Simulation summary

[r²SCAN] tetragonal intermetallic Mn2NiAu2 (space group I4/mmm): bulk modulus = 135 GPa
[GGA-PBE] tetragonal intermetallic TaVOs4Ga2 (space group P4/mmm): bulk modulus = 269 GPa
[GGA-PBEsol] BaSr3S4 (space group Pm-3m): bulk modulus = 51 GPa
[PET-OMAD-S (machine-learned potential)] monoclinic tantalum diarsenide (space group C2/m): bulk modulus = 135 GPa
[GGA-PBEsol] LiH (space group Fm-3m): bulk modulus = 37 GPa [experimental value: bulk modulus = 33.1 GPa (0 K, adiabatic, 7Li isotope)]
[r2SCAN+rVV10] monoclinic cesium gold lead germanide Cs3AuPbGe3 (space group P21/m): bulk modulus = 19 GPa
[r2SCAN+rVV10] tetragonal barium ditelluride (space group I4/mcm): bulk modulus = 33 GPa
[GGA-PBEsol] trigonal mercury zinc telluride HgZnTe2 (space group P3m1): bulk modulus = 45 GPa
[PET-OMAD-S (machine-learned potential)] tetragonal Ga2BAs2Sb (space group I-4m2): bulk modulus = 74 GPa
[GGA-PBEsol] ε-titanium dihydride (space group I4/mmm), pressurized to 12 GPa: bulk modulus = 196 GPa [experimental value: TiH2 (I4/mmm): bulk modulus = 142 GPa (powder, synchrotron X-ray diffraction to 90 GPa)]
[GGA-PBEsol] YPtSb (space group F-43m): bulk modulus = 110 GPa
[PET-OMAD-S (machine-learned potential)] Nowotny–Juza lithium zinc arsenide: bulk modulus = 58 GPa
[LDA] rhombohedral zirconium scandium boride ZrSc2B6 (space group R-3m): bulk modulus = 228 GPa
[GGA-PBE] NiSi2 (space group Fm-3m): bulk modulus = 144 GPa
[GGA-PBEsol] Ta2WN3 (space group P-62m): bulk modulus = 338 GPa
[PET-MAD-S 1.6 (machine-learned potential)] Zr2TaTiSi4 (space group Pm), 1 + 1 superlattice: bulk modulus = 146 GPa
[r²SCAN] rhombohedral sodium tantalum oxide (space group R-3): bulk modulus = 90 GPa
[GGA-PBEsol] cubic MgBNi3 (space group Pm-3m): bulk modulus = 166 GPa
[GGA-PBEsol] AlB2-type niobium diboride (space group P6/mmm): bulk modulus = 303 GPa
[GGA-PBEsol] trigonal scandium indium aluminum nitride ScInAlN3 (space group P3m1): bulk modulus = 213 GPa
[GGA-PBEsol] rhombohedral scandium aluminum gallium nitride ScAl2GaN4 (space group R-3m): bulk modulus = 238 GPa
[GGA-PBE] hexagonal Nb2AsN (space group P63/mmc): bulk modulus = 202 GPa
[PET-OMat-S (machine-learned potential)] Li3Cl2Br (space group P3m1): bulk modulus = 22 GPa
[r²SCAN] tetragonal intermetallic MgHfZr (space group P4/nmm): bulk modulus = 72 GPa